Simulation summary

Calculations on a (101)-oriented monoclinic KSn(C2O4)F surface (P21/c, #14) (terminated by 2 O (out of 3 O) over SnC, C, O (out of 3 O) and OF, from the bulk band edges) with HSE06 hybrid DFT yield a surface ionization energy of 6.48 eV.
Calculations on the (10-10) facet of hexagonal SrAs (strontium arsenide) (P-62m, #189) (terminated by Sr over 2 As, Sr and Sr2As2, from the bulk band edges) with HSE06 hybrid DFT yield a surface ionization energy of 3.33 eV.
With HISS+SOC, we obtain for the (10-10) surface of alpha-UO3 (P-3m1) (19.5 Å film) a surface ionization energy of 8.89 eV.
With HSE06 hybrid DFT, we obtain for the (010) facet of orthorhombic La3InO6 (lanthanum indium oxide) (Cmc21, #36) (terminated by 2 O over O and 3 La, from the bulk band edges) a surface ionization energy of 6.85 eV.
With HSE06 hybrid DFT, we obtain for the (011) facet of monoclinic Ga3AlN4 (gallium aluminum nitride) (Pm, #6) (terminated by Ga2N2 over GaAlN2, from the bulk band edges) a surface ionization energy of 6.42 eV.
With r2SCAN meta-GGA, we obtain for the (001) surface of Ag2CuP4O12 (C2/c) (ending in Ag (out of AgPO2) over O, O, P, O, PO2 (out of AgPO2), CuO2 and AgPO2, from the bulk band edges) a surface ionization energy of 5.93 eV.
With r2SCAN meta-GGA, we obtain for the (001) facet of monoclinic Li3TaO4 (lithium tantalum oxide) (P2/c, #13) (terminated by Li3TaO4 over Li3TaO4, from the bulk band edges) a surface ionization energy of 7.03 eV.
With HSE06 hybrid DFT, we obtain for the (110) facet of orthorhombic InAlN2 (indium aluminum nitride) (Pmc21, #26) (terminated by InAlN2 over InAlN2, from the bulk band edges) a surface ionization energy of 5.88 eV.
Calculations on the (10-12) surface of SrBiTaO6 (P-31c) (ending in 2 O over O, from the bulk band edges) with r2SCAN meta-GGA yield a surface ionization energy of 7.61 eV.
With r2SCAN meta-GGA, we obtain for the (010) facet of monoclinic KBiO2 (potassium bismuth oxide) (C2/c, #15) a surface ionization energy of 4.02 eV.
Calculations on a (11-20)-oriented rhombohedral Pb3SnS3Se surface (R3m, #160) (d_slab = 4.2 Å) with HSE06 hybrid DFT yield a surface ionization energy of 5.06 eV.
With HSE06 hybrid DFT, we obtain for the (001) facet of monoclinic FeTaO4 (iron tantalum oxide) (P2/c, #13) (terminated by 2 O over FeTa, from the bulk band edges) a surface ionization energy of 8.09 eV.
Calculations on a (001)-oriented tetragonal CuInSiTe4 surface (I-4, #82) (terminated by 2 Te over CuIn, from the bulk band edges) with HSE06 hybrid DFT yield a surface ionization energy of 5.44 eV.
Calculations on the (110) surface of MgMnTe2 (I-42d) with r2SCAN meta-GGA yield a surface ionization energy of 5.83 eV.
Calculations on a (100)-oriented zincblende CuCl surface (terminated by a half-occupied layer of Cu over Cl, from the bulk band edges) with r2SCAN meta-GGA yield a surface ionization energy of 4.76 eV.
With r²SCAN+rVV10, we obtain for a (100)-oriented monoclinic Th(C2O4)2·2H2O surface (C2/c, #15) (terminated by H over H, a half-occupied layer of O and O, from the bulk band edges) a surface ionization energy of 6.77 eV.
Calculations on the (01-12) surface of LiNbF6 (R-3) (ending in F over 2 F, from the bulk band edges) with r2SCAN meta-GGA yield a surface ionization energy of 10.88 eV.
Calculations on an atomically thin sheet of rhombohedral Hf3S2SeTe3 (R3, #146) (1 monolayer) with mBEEF yield a surface ionization energy of 5.09 eV.
With HSE06 hybrid DFT, we obtain for the (11-1) surface of VSbO5 (C2/c) (ending in half a plane of Sb over O, from the bulk band edges) a surface ionization energy of 8.13 eV.
With DFT (PBEsol), we obtain for a (100)-oriented orthorhombic Cd3Hg2SeTe4 surface (Imm2, #44) (d_slab = 9.1 Å) a surface ionization energy of 5.14 eV.
With HSE06 hybrid DFT, we obtain for a (010)-oriented triclinic LiMo3O4(PO4)3 surface (P-1, #2) (terminated by 2 O (out of 3 O) over O, O (out of 3 O) and 2 P, from the bulk band edges) a surface ionization energy of 9.17 eV.
With r2SCAN meta-GGA, we obtain for the (101) facet of orthorhombic MgB4 (magnesium boride) (Pnma, #62) (terminated by B over Mg, from the bulk band edges) a surface ionization energy of 2.55 eV.
With r2SCAN meta-GGA, we obtain for a (213)-oriented tetragonal DyPS4 surface (I41/acd, #142) (terminated by S (out of PS) over 2 S, S, 2 S, 2 Dy, P (out of PS) and P3S3, from the bulk band edges) (remark: 4f levels left out) a surface ionization energy of 6.73 eV.
Calculations on a (103)-oriented tetragonal AgCuCdGeSe4 surface (I-4, #82) (terminated by Se over Ge, from the bulk band edges) with r²SCAN+rVV10 yield a surface ionization energy of 5.28 eV.
With r2SCAN meta-GGA, we obtain for a (100)-oriented tetragonal SnGeO4 surface (I41md, #109) a surface ionization energy of 7.71 eV.
With r2SCAN meta-GGA, we obtain for the (010) facet of monoclinic MgNb3O8 (magnesium niobium oxide) (Cm, #8) (terminated by MgNb3O8 over MgNb3O8, from the bulk band edges) a surface ionization energy of 3.72 eV.
Calculations on the (001) facet of orthorhombic ScNbCo2Bi2 intermetallic (Pmn21, #31) (terminated by a half-occupied layer of Co over Co and NbBi, from the bulk band edges) with HSE06 hybrid DFT yield a surface ionization energy of 3.92 eV.
With r2SCAN meta-GGA, we obtain for the (120) surface of LaY3Rh3PtSbTe3 (Amm2) a surface ionization energy of 3.66 eV.
Calculations on the (001) facet of monoclinic Ga4TiO8 (gallium titanium oxide) (C2/m, #12) (terminated by O over Ga, from the bulk band edges) with HSE06 hybrid DFT yield a surface ionization energy of 9.38 eV.
With r2SCAN meta-GGA, we obtain for the (11-20) facet of rhombohedral BaMoF6 (barium molybdenum fluoride) (R-3m, #166) (d_slab = 7.5 Å) a surface ionization energy of 5.63 eV.
When SrSnO3 (Pnma) is measured, the surface ionisation energy is 7.923 eV (film, 11 nm, in situ UPS). Calculations on the (011) facet of orthorhombic SrSnO3 (strontium tin oxide) (Imma, #74) (terminated by O over Sn, from the bulk band edges) with r2SCAN meta-GGA yield a surface ionization energy of 7.81 eV.
Calculations on the (101) surface of Rb2PdI6 (I4/m) (6.3 Å film) with DFT-LDA yield a surface ionization energy of 5.67 eV.